When half-Heusler titanium nickel stannide is calculated with LDA, the lattice constant a is 5.811 Å. In experiments on TiNiSn (F-43m), a = 5.931 Å (half-Heusler, synchrotron powder XRD).
We ran r²SCAN+rVV10 on C2H12FeN10O6 [P-1] and found that its reflectance (450 nm) is 17 %, its reflectance (550 nm) is 11 %, its reflectance (633 nm) is 9 % and its reflectance (650 nm) is 9 %.
We ran r²SCAN+rVV10 with HSE06 band edges on the 2D heterostructure MoSSe/MoSe2 and found that its electron barrier from the lower sheet into the upper is 0.175 eV.
We ran HSE06 on a pair made of a W vacancy and Nb on the W site (V_W–Nb_W) in 2H-tungsten(IV) sulfide [P6_3/mmc] (remark: Nb_W–v_W(-3) may not be converged; v_W(-3) may not be converged) and found that its binding energy (positive if they attract) (Fermi level at the conduction band's bottom) is -0.75 eV.
When Fe7GaN2 [Fm-3m] is calculated with PBEsol+DMFT, the largest lasting moment of a d shell in the paramagnet is 2.555 μB and the largest instantaneous moment of a d shell is 2.788 μB.
When Pd5SSc(001) surface [P4/mmm] (half a layer of S termination above 2 Pd) is calculated with r²SCAN, the tensile surface stress averaged over directions is 1.7 N/m.
We ran PBEsol on niobium(II) oxide [Pm-3m] (at 5 gigapascals) and found that its calculated band gap is 0.00 eV. In experiments on NbO (NaCl type, Pm-3m) at ambient pressure, the band gap is 0 eV (a metal, no gap).
When BHf2Te [R-3m] is calculated with r²SCAN, the mean Bader charge (Hf) is 1.68 e, the mean Bader charge (B) is -2.22 e and the mean Bader charge (Te) is -1.14 e.
When the (123) surface of Na4Ge2Se5 [P-1] (ending in 0.5 Se (out of Na4Se5) over Ge, Na4Se4.5 (out of Na4Se5) and Ge, from the bulk band edges) is calculated with r²SCAN+rVV10, the surface electron affinity is 3.66 eV.
When a Ba0.5Ta0.5O1.27N0.32/4H-SiC stack is calculated with r²SCAN (remark: a learned potential made the glass), the insulator density is 6.151 g/cm³ and the insulator's optical permittivity is 3.596.
We ran PBEsol on Al2N4ScY [R3m] and found that its lowest optical phonon at the zone centre (negative if imaginary) is 130.0 cm⁻¹.
We ran r²SCAN on O12Sc6W [R-3] and found that its electronic permittivity by r2SCAN is 4.82.
We ran r²SCAN+SOC on AgNaSe [Pnma] and found that its valence spin splitting is 0.00 meV, its valence spin splitting coefficient α is 0.00 eV Å, its conduction spin splitting is 0.00 meV and its conduction spin splitting coefficient α is 0.00 eV Å.
When F5KRb4(100) surface [I4/mmm] (3.9 Å thick layer) is calculated with HSE06, the surface electron affinity is 0.71 eV.
We ran CHGNet 0.3.0 (machine-learned potential) on F6FeTa [Fm-3m] (+2% strain applied along the [001] axis) and found that its lowest optical phonon at the zone centre (negative if imaginary) is -83.98 cm⁻¹.
We ran HSE06 on cubic PbTiO3 [Pm-3m] and found that its calculated band gap is 2.73 eV.
We ran r²SCAN+rVV10 on ZrTeSeS [P21/m] (at 600 K) and found that its median speed (heat carriers along the best direction) is 1.9 km/s and its median lifetime (heat carriers along the best direction) is 7.4 ps.
When BK2O3Tl [Pmmn] is calculated with r²SCAN, the electron mass (along b) is 0.37 m_e, the electron mass (along c) is 1.5 m_e and the electron mass (along a) is 1.6 m_e.
We ran r²SCAN+rVV10 on Br12Pb5Sn [C2/m] and found that its hole density of states mass is 3.3 m_e, its effective density of valence states at 300 K is 1.5e+20 per cm³ and its distance to the next valence band is 0.48 eV.
We ran r²SCAN+rVV10 on C4H10N2 [P2_1/c] and found that its formation energy is -0.14 eV/atom.
We ran HSE06 on antifluorite dilithium selenide and found that its calculated least direct gap is 4.42 eV.
When Ag6Ge2NiO6 [P-31m] is calculated with r²SCAN, the formation energy is -0.96 eV/atom.
When CaPdSn2 [Cmcm] (at 6 GPa) is calculated with PBEsol, the density of states within about 0.2 eV of the Fermi level is 0.320 states/eV per atom.
When Li on the Cd site (Li_Cd) in cadmium orthoarsenate [P2_1/c] (site 4e, (x, y, z) = (0.36, 0.69, 0.63), μ limit with the lowest defect E_form) is calculated with r²SCAN with HSE06 band edges (remark: further charges may be stable), the formation energy with Fermi level in mid gap is 1.45 eV.